DFT results

InAlS3 in Cmc21 was studied in G0W0@r2SCAN (with r2SCAN's spin-orbit coupling added), where its theoretical least direct gap by G0W0 with spin-orbit coupling equals 3.48 eV and its theoretical excess of the least direct gap over the band gap by G0W0 with spin-orbit coupling equals 0.11 eV. ThCr2Si2-type SrCo2P2 was studied in PBE, where its density equals 5.34 g/cm³, its energy above competing phases equals -73 meV/atom, its cohesive energy equals 4.57 eV/atom and its states at Fermi level equals 0.62 per eV per atom. orthorhombic Cs2AuSb in Cmcm was studied in r2SCAN+rVV10, where its theoretical Kane energy of the transition across the least direct gap equals 0.09 eV and its theoretical height of the onset of absorption above the band gap equals 0.27 eV. Within PBE, the (100) face of monoclinic ZrTiO4 (zirconium titanate) in C2/m (film 5.1 angstroms in thickness) is found to have a surface ionization energy of 5.9 eV. Within HSE06+D3, LuYCBr2 in P3m1 is found to have a volume of 22 Å³ per atom. Within r²SCAN, B2 CoGa is found to have a net magnetic moment of 0.0 μB per atom. rhombohedral NaNi3F12 in R-3 was studied in r2SCAN+U (remark: the magnetic order is undecided), where its largest atomic moment equals 2.20 μB, its magnetisation equals 0.19 T and its lead of parallel spins over the best other order equals 0.0 meV per magnetic atom. Within r2SCAN with independent particles and HSE06's gap, orthorhombic BaYCuS3 in Cmcm (gap: HSE06, wavelength: 589, thickness: 500) is found to have an electronic permittivity by independent particles of 5.77. rhombohedral KScO2 in R-3m was studied in HSE06, where its theoretical least direct gap equals 5.90 eV. Within r²SCAN, NaCa4(BO3)3 in Ama2 (remark: without LO-TO splitting) is found to have a highest zone-center phonon frequency of 1316 cm⁻¹. Within r2SCAN+rVV10, hexagonal BaLaTi2S6 in P-6m2 is found to have an asymmetry η of the gradient at Ti of 0.00 and a quadrupole coupling of ⁴⁹Ti of 29.11 MHz. Within HSE06, monoclinic PbV2O6 (lead metavanadate) in C2/m is found to have a theoretical least direct gap of 2.79 eV. In experiments on PbV2O6 (Pnma), the band gap is 2.6 eV. Within PBE, Ti2CuSb3 in P-4m2 is found to have a theoretical band gap of 0.0 eV. Within BLYP, trigonal AgIn in P3m1 (remark: doubtful) is found to have a density of states within about 0.2 eV of the Fermi level of 0.394 states/eV per atom and a mean Fermi velocity of 9.630 10⁵ m/s. Within PBEsol, WC-type niobium mononitride(11-20) surface (film 10.3 angstroms in thickness) is found to have a theoretical band gap of 0.0 eV. Experimentally, bulk NbN (Fm-3m) has a band gap of 0 eV (a metal, no gap). Within optB88-vdW, an isolated sheet of InGaO2 (bilayer, 180° twist, O on top of O) is found to have a binding energy of the two layers of 0.311 J/m². Within HSE06, tetragonal MgCAs2 in I-42d is found to have a volume of 17 Å³ per atom. cubic MgNiCuGe in F-43m was studied in a learned potential, on a structure that the potential relaxed and DFT didn't, where its volume by a learned potential, on a structure that it relaxed and DFT didn't equals 13.10 Å³ per atom, its formation energy by a learned potential, on a structure that it relaxed and DFT didn't equals -0.197 eV per atom and its energy above rivals by a learned potential, on a structure that it relaxed and DFT didn't equals 98 meV per atom. Within PBE, hexagonal Ba3NTe in P63/mmc is found to have a density of 5.55 g/cm³, an energy above competing phases of 82 meV/atom, a cohesive energy of 3.58 eV/atom and a states at Fermi level of 0.83 per eV per atom. trigonal GaAlN2 in P3m1 was studied in PBEsol, where its elastic Debye temperature equals 725.5 K. orthorhombic FeNiB2(010) surface in Amm2 (film 8.6 angstroms in thickness) was studied in PET-OMat-S (machine-learned potential), where its surface energy equals 2.8 J/m². Within PBEsol, alpha-magnesium metal (remark: without LO-TO splitting) is found to have a highest zone-center phonon frequency of 251 cm⁻¹. Measurements on it find a highest zone-centre phonon of 7.23 THz (hcp, 290 K, Γ3+ mode, from force-constant fit to measured phonon data). Within r²SCAN, scheelite-type rubidium pertechnetate is found to have a net magnetic moment of 0.0 μB per atom. rhombohedral LiTlO in R-3m was studied in rev-vdW-DF2, where its formation energy equals -1.3 eV per atom.